Simulation summary

According to r²SCAN with spin–orbit coupling, valence-band holes in chloromagnesite (MgCl2) has an absolute Seebeck coefficient S(T = 900 K) at doping level N = 1e+18 cm⁻³ of 780 μV/K, an absolute Seebeck coefficient S(T = 900 K) at doping level N = 1e+19 cm⁻³ of 581 μV/K, an absolute Seebeck coefficient S(T = 900 K) at doping level N = 1e+20 cm⁻³ of 385 μV/K and an absolute Seebeck coefficient S(T = 900 K) at doping level N = 1e+21 cm⁻³ of 202 μV/K.
At the HSE level, RuRhTe4 in P2_1/c, no. 14 shows a calculated Eg of 0.00 eV.
At the r²SCAN level, ordered Cr2Se1.5S1.5 in R3, no. 146 (evaluated at temperature T = 600 K) shows a single-grain lattice thermal conductivity κl (a axis, 100 nm grain) of 3.5 W/(m K), a b-axis lattice thermal conductivity of a single 100 nm grain of 3.5 W/(m K) and an intragrain lattice thermal conductivity along c for a grain size of 100 nm of 2.2 W/(m K).
According to r²SCAN+rVV10, UKI6 in C2/m, no. 12 has an E_form of -1.10 eV per atom.
According to r²SCAN, Al4GaCu3Y2 in P-4m2, no. 115 has an absorption cross section per unit volume of a small sphere in water from 400 to 700 nm of 15 μm²/μm³ and an absorption cross section per unit volume of a small sphere in water from 700 to 1350 nm of 7.4 μm²/μm³.
According to r²SCAN+rVV10 with HSE06 band edges, Bi2GeO5(100) on a ZnO(11-20) substrate has a valence band lineup (Bi2GeO5 measured from ZnO) of -0.552 eV and a conduction band lineup (Bi2GeO5 measured from ZnO) of 0.458 eV.
According to HSE06+D3(BJ), C7H3F2N in P2_1/m, no. 11 (pressurized to 2 GPa) (remark: without LO-TO splitting) has a highest-frequency Γ mode without LO–TO splitting of 3286 cm⁻¹.
At the r²SCAN level, PtRh4V5 in P4/mmm, no. 123 shows an E_form of -0.45 eV per atom.
According to revPBE+D3, 1:2 ordered perovskite Nb2MgBa3O9 has a cell length a of 5.785 Å and a lattice constant c of 7.099 Å. As measured, Nb2MgBa3O9 (P-3m1) has a = 5.776, c = 7.089 Å (perovskite, ceramic).
According to r²SCAN with spin–orbit coupling, valence-band holes in ScBiSe3 in P2_1/m, no. 11 (remark: The undoped crystal's own electrons and holes change the coefficient by 10 μV/K or more up to 10¹⁸ per cm³ at 600 K and up to 10¹⁹ at 900 K, and the second set's often at heavier doping and lower temperature too. Those values hang on the gap, and on giving electrons and holes the same relaxation time. r2SCAN usually makes a gap too narrow. HSE06 gives these bands a gap of 0.84 eV) has an absolute Seebeck coefficient S(T = 900 K) at doping level N = 1e+18 cm⁻³ of 110 μV/K, an absolute Seebeck coefficient S(T = 900 K) at doping level N = 1e+19 cm⁻³ of 368 μV/K, an absolute Seebeck coefficient S(T = 900 K) at doping level N = 1e+20 cm⁻³ of 222 μV/K and an absolute Seebeck coefficient S(T = 900 K) at doping level N = 1e+21 cm⁻³ of 88 μV/K.
According to r²SCAN+rVV10, In2BiSe4I in Pnma, no. 62 has a Bi 6s orbital occupancy per atom of 1.9, a Bi 6s-band center vs. VBM (occupied states) of -9.96 eV, a Bi 6p orbital occupancy per atom of 2.3, an In 5s orbital occupancy per atom of 1.0, an In 5s-band center vs. VBM (occupied states) of -5.49 eV and an In 5p orbital occupancy per atom of 1.6.
At the r²SCAN level, Ag3Pd4(10-17) in R-3m, no. 166 shows an Ead (intact O2, r2SCAN) of -0.77 eV.
At the r²SCAN+rVV10 level, CHCl3 in Pnma, no. 62 shows a band gap pressure coefficient of -133 meV/GPa, a calculated V(dE_g/dV) of 1.29 eV, a calculated dE_g^dir/d ln V of 1.22 eV and a bulk modulus of 9.7 GPa.
At the r²SCAN with HSE06 band edges level, a Li_Cd center in ordered Mg0.5Cd0.5O in Cm, no. 8 (crystallographic site 2a located at 0.75, 0, 0.23) shows a (0/-1) defect level above the top of the valence band of 1.04 eV and a (0/-1) defect level below the bottom of the conduction band of 1.38 eV.
According to r²SCAN0, NiO in Fm-3m, no. 225 has an elastic constant C33 of 422 GPa, an elastic constant C44 of 104 GPa and an elastic constant C66 of 104 GPa. Measurements on it find a C44 of 105 GPa (298 K, ultrasonic).
According to GGA-PBEsol, MgAs2O6 in P-31m, no. 162 (ε_[11-20] = -2.4%, uniaxial) has a cell volume per atom of 10.0 A^3/atom.
According to r²SCAN, CuGeSiP3 in Cc has a shear modulus G of 63 GPa and an E of 155 GPa.
According to r²SCAN, ZnSc6Se3S2 in C2/m has a magnitude of the S quadrupole coupling constant of 0.139 MHz and a highest-frequency S NQR line of 0.074 MHz.
At the r²SCAN+U+rVV10 level, NiSO3·6H2O in R3, no. 146 shows a shear modulus G of 10.8 GPa, an E of 29.8 GPa, a ν of 0.38, a mass density of 2.08 g/cc, a bulk modulus of 35.5 GPa and a universal anisotropic index of 1.2. Measurements on it find a density of 2.034 g/cm³ (hexagonal, X-ray diffraction).
At the PET-OMat-S (machine-learned potential) level, Ga2ZnPdLa in I-4m2, no. 119 shows a Voigt–Reuss–Hill shear modulus of 22.76 GPa, an isotropic Young's modulus in the Voigt–Reuss–Hill (VRH) scheme of 62.41 GPa, an elastic constant C11 of 123.3 GPa, an elastic constant C12 of 50.26 GPa, an elastic constant C13 of 68.62 GPa and an elastic constant C33 of 104.0 GPa.
At the r²SCAN+rVV10 level, Y4AlSe3 in Cmmm shows a real part of the dielectric function at 633 nm of -0.12 and an imaginary part of the relative permittivity at 633 nm of 9.4.
At the r²SCAN level, θ-Al2Cu in I4/mcm, no. 140 shows a compressive thermal stress along a per unit temperature rise in a fixed cell at 300 K of 4.7 MPa/K, a thermal pressure slope ∂Pth/∂T along b at 300 K of 4.7 MPa/K and a c-axis thermal pressure coefficient at 300 K of 5.2 MPa/K.
At the GGA-PBEsol level, NaGaSb in C2/m shows an E_form of -0.25 eV per atom.
According to r²SCAN, GaZn2AgO4(101) in I-42m, no. 121 (outermost layer half a layer of Ag, subsurface O) has a mean in-plane tensile surface stress of 0.5 N/m.
At the r²SCAN with spin–orbit coupling level, electron carriers in DyLiS2 in R-3m, no. 166 shows an absolute Seebeck coefficient S(T = 300 K) at doping level N = 1e+18 cm⁻³ of -514 μV/K, an absolute Seebeck coefficient S(T = 300 K) at doping level N = 1e+19 cm⁻³ of -318 μV/K, an absolute Seebeck coefficient S(T = 300 K) at doping level N = 1e+20 cm⁻³ of -140 μV/K and an absolute Seebeck coefficient S(T = 300 K) at doping level N = 1e+21 cm⁻³ of -37 μV/K.
At the r²SCAN level, Al2Ba3Ge4 in C2/m, no. 12 shows a cell volume per atom of 27.1 A^3/atom.
According to r²SCAN+U, rhodonite (Mn4CaSi5O15) (remark: without LO-TO splitting) has a highest-frequency Γ mode without LO–TO splitting of 1100 cm⁻¹.
According to GGA-PBEsol, Ti2SrEuO6 in I-42m, no. 121 (pressurized to 4 GPa) has a DOS within ~0.2 eV of EF of 1.038 states/eV per atom, a spin polarisation in the vicinity of the Fermi level of 86.67 % and a highest spin magnetic moment among all atomic sites of 6.425 Bohr magnetons.
According to vdW-DF, ordered Ba0.8Ca0.2Te in R-3m, no. 166 ((0001) in-plane biaxial strain of +1.5%) has a calculated Eg of 2.02 eV.
According to r²SCAN+rVV10, MgGeTe2 in R-3m, no. 166 has a magnitude of the Ge quadrupole coupling constant of 4.46 MHz, a highest-frequency Ge NQR line of 0.743 MHz, a zz component of the Te electric-field-gradient tensor in its principal axis system of 1.13 ×10²¹ V/m² and a Te-site field-gradient asymmetry parameter of 0.00.
At the r²SCAN level, CuPdRhSb in F-43m, no. 216 shows an imaginary part of the interband dielectric function at 0.5 eV of 38, an imaginary part of the interband dielectric function at 0.75 eV of 9.0, an imaginary part of the interband dielectric function at 1 eV of 5.1, an imaginary part of the interband dielectric function at 1.25 eV of 7.6, an imaginary part of the interband dielectric function at 1.5 eV of 9.9 and an imaginary part of the interband dielectric function at 2 eV of 11.
According to a dielectric-dependent hybrid with spin–orbit coupling, the interface of BaZr0.5Ti0.5O3 with LaSc0.75Lu0.25O3 grown on BaSnO3(001) (remark: this method failed a lab check: barrier for electrons) has a conduction band lineup (LaSc0.75Lu0.25O3 measured from BaZr0.5Ti0.5O3) of 2.129 eV.